Simulation summary

ZrTi2As [#63] / r2SCAN (remark: metallic, and in good metals electrons carry most of the heat) / ratio of bulk to shear moduli (K/G) 1.77 / compressional wave velocity 6.28 km/s / transverse sound velocity 3.56 km/s / mean sound speed 3.96 km/s / ΘD 452 K / κL,min 1.1 W/m-K
MgAl2SnO6 [#146] / r2SCAN / pressure derivative of the band gap 25.1 meV/GPa / calculated band gap volume deformation potential -5.07 eV / calculated aV (lowest direct gap) -5.26 eV / bulk modulus 202 GPa
CePrGeBr2 [#156] / r2SCAN+rVV10 (remark: 4f levels left out) / E_hull 0.0 meV atom⁻¹ / density ρ 5.30 g/cm3 / total magnetization excluding the 4f moments of praseodymium 0.00 μB per formula unit
C11H15ClN4O2 [#2] / HSE06 / calculated band gap Eg 3.1 eV
2H-barium nickel trioxide [#194], copper-on-nickel substitution, 1 in 6 / PBEsol+DMFT / largest screened d-shell local moment in the paramagnetic phase 0.506 μ_B / max. d-shell μ_inst 1.190 μ_B
Sr2Ti6O11N2 [#8], positive charge carriers (holes) / HSE06+SOC (remark: The holes are so heavy that they may hop rather than move in bands, which the calculation assumes) / Seebeck coefficient at 600 K and a carrier concentration of 1e+18 cm⁻³ 748 uV/K / Seebeck coefficient at 600 K and a carrier concentration of 1e+19 cm⁻³ 549 uV/K / Seebeck coefficient at 600 K and a carrier concentration of 1e+20 cm⁻³ 351 uV/K / Seebeck coefficient at 600 K and a carrier concentration of 1e+21 cm⁻³ 149 uV/K
MnPd8Zn2 [C2/m] / r2SCAN / electric field gradient Vzz at Mn -0.71 ×10²¹ V/m² / ηQ(Mn) 0.58 / Mn quadrupolar coupling magnitude 5.69 MHz / highest nuclear quadrupole resonance frequency of manganese 1.61 MHz / electric field gradient Vzz at Zn -1.65 ×10²¹ V/m² / ηQ(Zn) 0.10
Pt5NiGeSi2 [#119], (100) surface, 5.8 Å film / HISS / calculated band gap Eg 0.0 eV
ScHf2ZrP4 [#10] / r2SCAN / mean net atomic charge of Sc from Bader analysis 1.65 e / mean net atomic charge of Hf from Bader analysis 1.84 e / mean net atomic charge of Zr from Bader analysis 1.76 e / mean net atomic charge of P from Bader analysis -1.77 e
Rb2ZrAs2S6 [#147] / r2SCAN+rVV10 / rubidium phonon band centre 73 1/cm / zirconium phonon band centre 152 1/cm / arsenic phonon band centre 170 1/cm / sulfur phonon band centre 219 1/cm
K2CoSiO4 [Pca21] / HSE06 / calculated band gap Eg 4.4 eV
CuAuMg6Zn4 [#44] / r2SCAN / density ρ 5.427 g/cm3 / mean nearest-neighbor separation 2.723 Å / unit cell dimension a 8.590 Å / cell length b 9.132 Å / cell length c 5.210 Å / average distance between Au and its 12 nearest neighbours 2.875 Å
Ca3MgTe4 [Pm-3m] / PBEsol / electron band mass 0.11 m_e
ordered Hf1.5Zr1.5Sn [#47] / r2SCAN / ρλ along the worst axis 16.2 ×10⁻¹⁶ Ω m²
Ca2P2S6 [#12] / a hybrid's calculation of manganese's light (HSE06 ΔSCF on r2SCAN+U's structure, scaled to measurement) / Mn²⁺ photoluminescence (PL) energy 1.556 eV
Ag3BiS2Te2 [#5] / r2SCAN / minimum optical phonon frequency ω_min at the Γ point (imaginary modes negative) 24.21 1/cm
YAl2N3 [#36] / AFQMC on cohesion (against r2SCAN) / cohesive energy correction ΔE_coh from AFQMC 0.05 eV atom⁻¹
La8MgAg2 [#12] / r2SCAN / stiffness coefficient c11 57.9 GPa / stiffness coefficient c12 21.9 GPa / stiffness coefficient c13 16.8 GPa / stiffness coefficient c22 63.3 GPa / stiffness coefficient c23 24.8 GPa / stiffness coefficient c33 62.7 GPa
V3Te4 [#12] / r2SCAN / number of 3d electrons per vanadium atom in filled states 3.8 / normalized first moment of the occupied V 3d projected density of states about EF -1.60 eV / number of 5s electrons per tellurium atom in filled states 1.8 / normalized first moment of the occupied Te 5s projected density of states about EF -11.47 eV / number of 5p electrons per tellurium atom in filled states 4.5 / normalized first moment of the occupied Te 5p projected density of states about EF -3.14 eV
Hf2Rh3Sn [P-3m1], 119Sn Mössbauer spectrum / r2SCAN / isomer shift at Sn nuclei (CaSnO3 or SnO2 standard) 1.34 mm/s / quadrupole splitting ΔEQ of Sn 0.24 mm/s / electric field gradient Vzz at Sn -2.84 ×10²¹ V/m² / ηQ(Sn) 0.00
NaTlTcBr6 [#163] / r2SCAN+rVV10 / barycentre of the filled part of the Br 4p band referenced to the valence band edge Ev -2.15 eV
Cu2MoSe4 [#111], nanosheet, 1 layer / r2SCAN+rVV10 / energy of cleavage 0.3 J m⁻²
Ga3Al3PAs5 [#6], neutral aluminum vacancy (site 3 of 3), 24-atom cell, from the pure elements / r2SCAN (remark: doubtful) / E_form 4.4 eV
BaSrZnS3 [#62] / r2SCAN+rVV10 / electron band mass 0.50 m_e
Pb4Ge7C5 [#6], at 5 GPa / r2SCAN / near-Fermi-level density of states (DOS, window half-width ≈ 0.4 eV) 0.258 states/eV per atom
AgIn3P2Se2 [#115], oxygen-on-phosphorus substitution, in the growth that favours it most / r2SCAN+rVV10 with HSE06 band edges (remark: further charges may be stable) / defect formation energy at the valence band maximum (q = 0) 2.35 eV / defect formation energy at the valence band maximum (q = -1) 3.40 eV
YPtCu4 [#216] / r2SCAN / stiffness coefficient c11 212 GPa / stiffness coefficient c12 111 GPa / stiffness coefficient c44 49.0 GPa
PdIrF6 [#148] / r2SCAN / average on-site force constant of Pd 200 N/m / average on-site force constant of Ir 784 N/m / average on-site force constant of F 145 N/m
C11H13NO3 [#2] / r2SCAN+rVV10 / energy separation between the two highest valence bands 0.01 eV
PdInSn [F-43m] / r2SCAN / ε2^inter(0.5 eV) 26 / ε2^inter(0.75 eV) 19 / ε2^inter(1 eV) 17 / ε2^inter(1.25 eV) 16 / ε2^inter(1.5 eV) 15 / ε2^inter(2 eV) 26
Co3Pt [#139], -3% uniaxial strain along [001] / AM05 / near-Fermi-level density of states (DOS, window half-width ≈ 0.2 eV) 1.068 states/eV per atom / spin polarization ratio near the Fermi energy -72.31 % / largest local spin magnetic moment μ_spin 1.832 μ_B
RbLiSnO2 [#12] / r2SCAN+rVV10 shifted to the HSE06 gap / refractive index at 589 nm normal to the ab plane 1.94 / refractive index for 589 nm light polarised parallel to the a-axis 2.04 / RI at 589 nm (along b) 2.21